Calculated properties

Within GGA-PBE, Ti<sub>6</sub>RhGa (Pm-3, No. 200) is found to have an enthalpy of formation of -0.36 eV/atom.
YGaN2 (P3m1) (-2.25% biaxial strain in the (11-20) plane, other dimensions held) was studied in GGA-PBEsol, where its theoretical band gap equals 0.98 eV.
A15 Nb<sub>3</sub>Sb (-2.4% uniaxial strain along [001]) was studied in r²SCAN, where its energy relative to the unstrained structure equals 9.613 meV per atom and its σ (uniaxial, tension positive) equals -7.038 GPa.
Hg<sub>2</sub>CdSe<sub>2</sub>I<sub>2</sub> (P-4m2, No. 115) was studied in r2SCAN+rVV10, where its cell volume per atom equals 33.7 Å³ per atom.
Within r2SCAN+U, AgNi(SO<sub>4</sub>)<sub>2</sub> (P-1, No. 2) is found to have an enthalpy of formation of -1.32 eV/atom.
Within GGA-PBE, Hf<sub>2</sub>CN (P4/mmm, No. 123) is found to have a near-Fermi-level density of states (DOS, window half-width ≈ 0.4 eV) of 0.218 states/eV per atom and a formation energy referenced to the Fm-3m phases of HfC and HfN of -67.78 meV per atom.
ScAlN2 (P-4m2) (-1.6% biaxial strain in the (001) plane) was studied in GGA-PBEsol, where its theoretical band gap equals 2.12 eV.
Within r²SCAN, L12 ScAl3 (Pm-3m) is found to have a ρ(300 K) of 6.3 micro-ohm cm.
RbBaRuO₄ (P4/nmm, tetragonal) was studied in r²SCAN, where its net magnetic moment μ equals 0.00 μ_B/atom.
ordered MnSe<sub>0.75</sub>S<sub>0.25</sub> (R-3m, No. 166) was studied in r2SCAN+rVV10, where its enthalpy of formation equals -0.94 eV/atom.
beta-brass (CuZn) (Pm-3m) (+2% biaxial strain in the (111) plane, other dimensions held) was studied in r²SCAN (remark: without LO-TO splitting), where its top zone-centre optical mode equals 203 1/cm.
VFeAs₂ (P2₁/m, monoclinic) was studied in r²SCAN, where its maximum magnetic moment on an individual atom equals 2.58 μB, its volume magnetization μ<sub>0M</sub> equals 0.00 T, its absolute spin polarisation at the Fermi level equals 0.0 % and its lowest energy among non-FM spin configurations, referenced to FM equals -75 meV per magnetic atom.
Within HSE, Dy2CrGeO8 (I-4m2) (remark: 4f levels left out) is found to have a theoretical band gap of 2.71 eV.
Within GGA-PBE, hexagonal La2O3 (P-3m1) is found to have a static ε<sub>r</sub> of 30.1. When La2O3 (P-3m1) is measured, the static permittivity is 30 (approximate value).
Within r²SCAN, HoCo₃B₂ (P6/mmm, hexagonal) is found to have a crystal density of 9.48 g/cm3, a decomposition energy (negative if stable) of 17 meV per atom and a DOS at E<sub>F</sub> of 0.32 per eV per atom.
Within r2SCAN+D4, zinc-blende BP (F-43m, No. 216) (+2.25% shear strain between [110] and [001]) is found to have an orientationally averaged effective hole mass (harmonic average) of 0.278 m_e, an energy relative to the unstrained structure of 3.682 meV per atom and a shear stress component of 4.561 GPa.
Within GGA-PBE, NbRuPtCu (P4mm) (remark: doubtful: it includes the strain energy of another functional's geometry) is found to have an enthalpy of formation of -0.29 eV/atom.
Mg(IO<sub>3</sub>)<sub>2</sub> (P2<sub>1</sub>, No. 4) was studied in r²SCAN, where its cell volume per atom equals 14.9 Å³ per atom.
Within r²SCAN, CaMnIrO<sub>6</sub> (Fdd2, No. 43) is found to have a cell volume per atom of 12.3 Å³ per atom.
Within r2SCAN+rVV10, Zn<sub>2</sub>SiSe<sub>4</sub> (I-4, No. 82) is found to have an electron Fröhlich coupling constant α of 0.44, a large electron polaron binding energy of 13.3 meV, an average LO phonon energy of 31 meV and a static dielectric constant used in the polaron calculation of 9.4.
Fe<sub>2</sub>MoO<sub>6</sub> (P4<sub>2</sub>/mnm, No. 136) was studied in r2SCAN+U, where its maximum magnetic moment on an individual atom equals 3.97 μB, its volume magnetization μ<sub>0M</sub> equals 0.00 T and its lowest energy among non-FM spin configurations, referenced to FM equals -100 meV per magnetic atom.
ordered In<sub>0.25</sub>Al<sub>0.75</sub>As (P-43m, No. 215) was studied in PET-OMat-S (machine-learned potential), where its direction-averaged lattice contribution to the thermal conductivity at 300 K equals 24.32 W/m-K and its isotropic average of the lattice thermal conductivity tensor at 300 K in the absence of isotopic disorder equals 24.37 W/m-K.
Within WC, ordered Hf<sub>0.5</sub>Ti<sub>0.5</sub>Si<sub>1.5</sub>Ge<sub>0.5</sub> (Cm, No. 8) is found to have a near-Fermi-level density of states (DOS, window half-width ≈ 0.4 eV) of 0.320 states/eV per atom.
Within GGA-PBE, ordered Hf<sub>0.5</sub>Ti<sub>0.5</sub>N (Pmmn, No. 59) (-2% biaxial strain in the (001) plane) is found to have a cell volume per atom of 10.5 Å³ per atom.
Within the learned potential PET-MAD, at its own relaxed structure and not DFT's, Li<sub>5</sub>Ga<sub>4</sub>Pb (I4<sub>1</sub>/a, No. 88) is found to have an average atomic volume calculated with a machine-learning force field (MLFF) of 17.00 Å³ per atom, an energy of formation ΔE<sub>f</sub> from a machine-learned interatomic potential of -0.296 eV/atom and a MLIP-predicted energy above the convex hull of competing phases of 69 meV per atom.
Within r²SCAN, In(SH)S (Pmn2<sub>1</sub>, No. 31) (remark: without LO-TO splitting) is found to have a top zone-centre optical mode of 2208 1/cm.
Al2Cu (P-3m1) was studied in EAM (force field) (remark: doubtful: it relaxed to a cell whose proportions differ from the given one's by over 8%), where its cell volume per atom equals 15.2 Å³ per atom. Experiment gives Al2Cu (I4/mcm) a volume of 14.96 Å³/atom (diffraction).
TlGeTe2 (C2/m) was studied in r2SCAN+rVV10, where its enthalpy of formation equals -0.15 eV/atom.
Within DFT-LDA, brucite MgH2O2 (P-3m1) (+1.2% shear strain between [11-20] and [1-100]) is found to have a theoretical band gap of 4.43 eV.
MgAuCd (P-62m, No. 189) was studied in r²SCAN, where its crystal density equals 9.49 g/cm3, its decomposition energy (negative if stable) equals 37 meV per atom, its cohesive energy E<sub>c</sub> equals 2.44 eV/atom and its DOS at E<sub>F</sub> equals 0.28 per eV per atom.
Within GGA-PBEsol, V<sub>3</sub>HfCN<sub>3</sub> (P4mm, No. 99) is found to have a c<sub>33</sub> of 527.8 GPa, a c<sub>44</sub> of 123.5 GPa, a Hill-averaged Poisson ratio of 0.258, a polycrystalline longitudinal sound velocity of 7.744 km s⁻¹, a transverse acoustic velocity v<sub>T</sub> in polycrystalline form of 4.423 km s⁻¹ and a Θ<sub>D</sub> (elastic) of 691.7 K.
Tl<sub>2</sub>MgO<sub>2</sub> (P-3m1, No. 164) was studied in HSE, where its theoretical smallest direct gap equals 2.14 eV.